Mn5Se8 (F-43m) was studied in HSE06, where its calculated E_gap equals 0.00 eV. The neutral silicon vacancy in 1H-AlCaSi (P-6m2) (Si-rich) was studied in r²SCAN, where its E_f equals 1.88 eV. Within r²SCAN+rVV10, Ba2BiSn2 (Cmmm) is found to have an imaginary part of the interband dielectric function at 3 eV of 13 and an imaginary part of the interband dielectric function at 5 eV of 5.9. Within r²SCAN+rVV10 shifted to the HSE06 gap, BaSe4SrTi (P21/m) is found to have a refractive index extrapolated to infinite wavelength of 2.43, an electronic contribution to the dielectric constant of 5.92, a 589 nm refractive index of 2.67, a zero-frequency electronic birefringence Δn(0) of 0.028, a birefringence at 589 nm of 0.072 and a direct absorption onset at α = 1 μm⁻¹ of 2.71 eV. Within r²SCANh, O48Sn15TeZn16 (R3) is found to have a calculated band-gap energy (incl. SOC) of 2.23 eV, a crystallographic density Dx of 6.85 g/cm^3 and a signed distance to the hull of all other phases (positive above) of 59 meV atom⁻¹. Within r²SCAN+rVV10, Ti5Si3(0001) on Ti(10-10), coincidence cell 4 is found to have a work of separation (WoS) of 4.21 J m⁻², a shortest film–substrate distance of 2.42 Å and an interfacial contact potential of -0.711 eV. As measured, Ga2O3 (C2/m) has a volume of 10.44 Å³/atom (273 K, diffraction). Within rev-vdW-DF2, beta-Ga2O3 (C2/m) is found to have a volume per atom of 10.8 A^3/atom. The (001) surface of CuGa2O(SeO3)3 (Pmna) (ending in O over Se, from the bulk band edges) was studied in r²SCAN, where its surface EA equals 4.86 eV. Cr4FeNiS8 (F-43m) was studied in r²SCAN, where its main component Vzz of the EFG tensor at Cr equals -0.60 ×10²¹ V/m², its quadrupole asymmetry parameter for chromium equals 0.20, its Cr NQCC (absolute value) equals 2.18 MHz and its highest pure quadrupole resonance frequency of chromium equals 1.10 MHz. AlLaO8Ta2 (Cmmm) was studied in evGW@r²SCAN, where its calculated smallest direct gap equals 5.130 eV. Within r²SCAN, Cs3B6H12S4Br (P63mc) is found to have a volume per atom of 16.0 A^3/atom. MnAlB (C2/m) (+2.4% biaxial strain in the (001) plane) was studied in r²SCAN, where its length of lattice vector a equals 7.712 Å, its lattice parameter b equals 2.998 Å, its c equals 5.494 Å, its crystallographic density Dx equals 4.851 g/cm^3, its average nearest-neighbor distance ⟨dNN⟩ equals 1.987 Å and its minimum first-shell distance around Al equals 2.176 Å. BiPaV2O8 (I-4m2) was studied in r²SCAN, where its PDOS(EF) of bismuth 6s orbitals per eV per atom of Bi equals 0.002, its PDOS(EF) of bismuth 6p orbitals per eV per atom of Bi equals 0.036, its PDOS(EF) of protactinium 6d orbitals per eV per atom of Pa equals 0.013, its PDOS(EF) of protactinium 5f orbitals per eV per atom of Pa equals 0.25, its PDOS(EF) of vanadium 3d orbitals per eV per atom of V equals 0.41 and its PDOS(EF) of oxygen 2p orbitals per eV per atom of O equals 0.029. CoNiPtSi3 (R3m) was studied in rMS-RPBEl, where its electronic DOS in a window of about ±0.2 eV centered on the Fermi energy equals 0.494 states/eV per atom. CoSbTi (P4/nmm) was studied in HSE06, where its frequency of the lowest Γ-point optical mode (negative values denote imaginary frequencies) equals 90.90 cm⁻¹. A tantalum atom occupying a zirconium lattice site in CuPd2Zr (Pmmn) (1 in every 8 substituted) was studied in r²SCAN, where its length of lattice vector a equals 4.587 Å, its lattice parameter b equals 5.551 Å, its c equals 4.841 Å, its mean distance between the dopant and its 12 nearest neighbours equals 2.759 Å and its relative change in volume per atom equals -0.847 %.